Simulation summary

Q: What does r2SCAN+rVV10 give for C10H18N2O3 (space group P21, no. 4)?
A: The electron DOS effective mass is 13 mₑ, the conduction-band effective DOS at 300 K is 1.1e+21 cm⁻³, the splitting between the lowest and second-lowest conduction bands is 0.00 eV, the effective hole mass is 8.4 mₑ, the valence-band density-of-states effective mass is 11 mₑ and the VB effective density of states at 300 K is 9.6e+20 cm⁻³.

Q: What does r2SCAN+rVV10 give for K6 O1 Te2 (space group P-3m1, no. 164)?
A: The electron DOS effective mass is 0.33 mₑ, the conduction-band effective DOS at 300 K is 4.8e+18 cm⁻³, the splitting between the lowest and second-lowest conduction bands is 1.95 eV, the effective hole mass is 6.4 mₑ, the valence-band density-of-states effective mass is 6.9 mₑ and the VB effective density of states at 300 K is 4.6e+20 cm⁻³.

Q: What does r2SCAN give for Ba5 Cl2 O9 Ta2 (space group P63/mmc, no. 194)?
A: The electron DOS effective mass is 0.78 mₑ, the conduction-band effective DOS at 300 K is 1.7e+19 cm⁻³, the splitting between the lowest and second-lowest conduction bands is 0.00 eV, the effective hole mass is 3.3 mₑ, the valence-band density-of-states effective mass is 3.7 mₑ and the VB effective density of states at 300 K is 1.8e+20 cm⁻³.

Q: What does r2SCAN give for Cu2O (space group I41/amd)?
A: The electron DOS effective mass is 0.91 mₑ, the conduction-band effective DOS at 300 K is 2.2e+19 cm⁻³, the splitting between the lowest and second-lowest conduction bands is 1.84 eV, the effective hole mass is 2.7 mₑ, the valence-band density-of-states effective mass is 16 mₑ and the VB effective density of states at 300 K is 1.6e+21 cm⁻³.
Measurements on Cu2O (cuprite, Pn-3m) find a hole mass of 0.575 m_e (time-resolved cyclotron resonance).

Q: What does r2SCAN+U give for CuMnO2 (space group C2/m)?
A: The electron DOS effective mass is 2.0 mₑ, the conduction-band effective DOS at 300 K is 6.8e+19 cm⁻³, the separation between the lowest conduction band and the next one of the same spin is 1.68 eV, the effective hole mass is 2.2 mₑ, the valence-band density-of-states effective mass is 5.3 mₑ and the VB effective density of states at 300 K is 3e+20 cm⁻³.

Task: estimate the r2SCAN+U result for SrVO3 (space group Cmcm).
Answer: electron DOS effective mass 2.0 mₑ, conduction-band effective DOS at 300 K 6.9e+19 cm⁻³, separation between the lowest conduction band and the next one of the same spin 0.11 eV, energy offset to the CBM of the other spin channel 0.09 eV, effective hole mass 32 mₑ and valence-band density-of-states effective mass 24 mₑ

Task: estimate the r2SCAN+rVV10 result for C5H5AuClNO (space group P-1, no. 2).
Answer: electron DOS effective mass 6.5 mₑ, conduction-band effective DOS at 300 K 4.1e+20 cm⁻³, splitting between the lowest and second-lowest conduction bands 0.18 eV, effective hole mass 9.5 mₑ, valence-band density-of-states effective mass 7.4 mₑ and VB effective density of states at 300 K 5.1e+20 cm⁻³

Q: What does r2SCAN give for O8 Pb1 S2 Zn1 (space group R-3, no. 148)?
A: The electron DOS effective mass is 0.95 mₑ, the conduction-band effective DOS at 300 K is 2.3e+19 cm⁻³, the splitting between the lowest and second-lowest conduction bands is 1.15 eV, the effective hole mass is 5.6 mₑ, the valence-band density-of-states effective mass is 13 mₑ and the VB effective density of states at 300 K is 1.2e+21 cm⁻³.